{"formula": "CaNi12", "sg": "I4/mmm", "xc": "r²SCAN", "average volume per atom [A^3/atom]": 11.9}
{"formula": "La2ScMg", "sg": "Fm-3m", "xc": "GGA-PBEsol", "average volume per atom [A^3/atom]": 29.4}
{"formula": "Mn2VB3", "sg": "No. 63", "xc": "r²SCAN", "average volume per atom [A^3/atom]": 8.6}
{"formula": "CoVO5As", "sg": "No. 15", "xc": "r2SCAN+U", "average volume per atom [A^3/atom]": 11.8}
{"formula": "zinc telluride", "xc": "LDA", "average volume per atom [A^3/atom]": 27.0, "experimental value": "volume 28.08 Å³/atom (diffraction)"}
{"formula": "Ta2SnZnO8", "sg": "No. 3", "xc": "r²SCAN", "average volume per atom [A^3/atom]": 11.4}
{"formula": "FeSr2H6", "sg": "No. 225", "xc": "GGA-PBE", "average volume per atom [A^3/atom]": 11.4}
{"formula": "SnMgLi2Se4", "sg": "No. 10", "xc": "r2SCAN+rVV10", "average volume per atom [A^3/atom]": 20.7}
{"formula": "ZnSr2SiC6", "sg": "No. 187", "xc": "r²SCAN", "average volume per atom [A^3/atom]": 14.9}
{"formula": "CuYGe2", "sg": "No. 63", "xc": "r²SCAN", "average volume per atom [A^3/atom]": 18.4}
{"formula": "AlBP2", "sg": "No. 160", "xc": "GGA-PBEsol", "average volume per atom [A^3/atom]": 15.8}
{"formula": "Mg2CaI3Br3", "sg": "No. 157", "xc": "r2SCAN+rVV10", "average volume per atom [A^3/atom]": 32.3}
{"formula": "WVSi4", "sg": "No. 12", "xc": "SevenNet-l3i5 (machine-learned potential)", "average volume per atom [A^3/atom]": 13.2}
{"formula": "BiTlCa2Ba2", "sg": "No. 99", "xc": "r²SCAN", "average volume per atom [A^3/atom]": 39.9}
{"formula": "ScCuCaS3", "sg": "No. 11", "xc": "HSEsol", "average volume per atom [A^3/atom]": 20.1}
{"formula": "BePdLi", "sg": "No. 99", "xc": "r²SCAN", "average volume per atom [A^3/atom]": 13.0}
{"formula": "SrTaSbO6", "sg": "P312", "xc": "r²SCAN", "average volume per atom [A^3/atom]": 14.5}
{"formula": "ZnK4As2", "sg": "No. 166", "xc": "PET-MAD-S 1.6 (machine-learned potential)", "average volume per atom [A^3/atom]": 36.2, "experimental value": "volume 36.67 Å³/atom (293 K, diffraction)"}
{"formula": "aluminum nitride", "case": "ε_[1-100] = +1.2%, uniaxial", "xc": "MEAM (force field)", "average volume per atom [A^3/atom]": 10.5, "experimental value": "unstrained AlN (P63mc): volume 10.43 Å³/atom (diffraction)"}
{"formula": "SrLaAlO4", "sg": "Cmcm", "xc": "r²SCAN", "average volume per atom [A^3/atom]": 12.7}
{"formula": "W4Rb2O13", "sg": "No. 168", "xc": "r²SCAN", "average volume per atom [A^3/atom]": 14.8}
{"formula": "CuMn3V4", "sg": "No. 229", "case": "nonmagnetic calculation", "xc": "r²SCAN", "average volume per atom [A^3/atom]": 11.9}
{"formula": "PdAl", "sg": "P213", "xc": "optB86b-vdW", "average volume per atom [A^3/atom]": 14.5}
{"formula": "Zr2S3Se", "sg": "No. 156", "case": "pressure: 1 GPa", "xc": "PBE+D3(BJ)", "average volume per atom [A^3/atom]": 22.2}
{"formula": "SrGeOS2", "sg": "No. 19", "xc": "r²SCAN", "average volume per atom [A^3/atom]": 21.6}
{"formula": "strontium superoxide", "sg": "No. 140", "xc": "r²SCAN", "average volume per atom [A^3/atom]": 13.8}
{"formula": "NaReN2", "sg": "R3m", "xc": "r²SCAN", "average volume per atom [A^3/atom]": 10.5}
{"formula": "CdSnSeS", "sg": "No. 160", "case": "(1,1) superlattice", "xc": "GGA-PBEsol", "average volume per atom [A^3/atom]": 23.1}
{"formula": "HgEr4Pb4S11", "sg": "No. 12", "xc": "GGA-PBEsol", "average volume per atom [A^3/atom]": 23.9}
{"formula": "HfZr2C3", "sg": "No. 164", "xc": "GGA-PBEsol", "average volume per atom [A^3/atom]": 12.6}
{"formula": "ScGdB4", "sg": "No. 191", "xc": "r²SCAN", "average volume per atom [A^3/atom]": 11.2}
{"formula": "Cs2Po", "sg": "Fm-3m", "xc": "r²SCAN", "average volume per atom [A^3/atom]": 63.8}